We ran HSE on FeCo2Ni in P4/mmm and found that its calculated bandgap is 0.00 eV.

We ran HSE12 on K₂AlH₅ in P4/mmm, No. 123 and found that its calculated bandgap is 3.60 eV.

We ran HSE on Rb2PdH6 in Fm-3m (-0.5% biaxial strain in the (001) plane) and found that its calculated bandgap is 4.52 eV.

We ran r2SCAN+rVV10 on InTe (indium monotelluride) in R-3m, No. 166 and found that its calculated bandgap is 0.59 eV. In experiments on InTe (tetragonal TlSe-type, I4/mcm), the band gap is 0.4 eV (77 K, scanning tunnelling spectroscopy).

When Ti2C in R-3m is calculated with rMS-RPBEl, the calculated bandgap is 0.00 eV.

When SrTiSi2O7 in Cmcm is calculated with HSE, the calculated bandgap is 5.75 eV.

We ran r²SCAN on Ni₆AlSn in P4/mmm, No. 123 and found that its calculated bandgap is 0.00 eV.

We ran r²SCAN on GdHoCu₂O₂Se₂ in P4mm, No. 99 (remark: 4f levels left out) and found that its calculated bandgap is 1.72 eV.

We ran evGW0 on ordered In₀.₂₅Al₀.₇₅P in P-43m, No. 215 and found that its calculated bandgap is 2.76 eV.

When CaGe2B6 in R3m is calculated with r²SCAN, the calculated bandgap is 2.42 eV.

When FrScO₂ in P6₃/mmc, No. 194 is calculated with HSE03+SOC, the calculated bandgap is 3.33 eV.

We ran r2SCAN+D3(BJ) on SnSi₃S₄Te₄ in P1, No. 1 and found that its calculated bandgap is 1.52 eV.

When PuSeI in Pmmn, No. 59 is calculated with HSE, the calculated bandgap is 2.11 eV.

We ran HSE on Ag₅AuF₈ in I-4, No. 82 and found that its calculated bandgap is 1.69 eV.

When AlB2-type LuB2 in P6/mmm is calculated with HSE, the calculated bandgap is 0.00 eV.

When GeTe₂ (germanium ditelluride) in Fdd2, No. 43 is calculated with r2SCAN+rVV10, the calculated bandgap is 0.80 eV. In the lab, GeTe2 (phase not stated) shows an optical gap of 0.84 eV (film, annealed at 80 °C, partly crystallised, Tauc plot).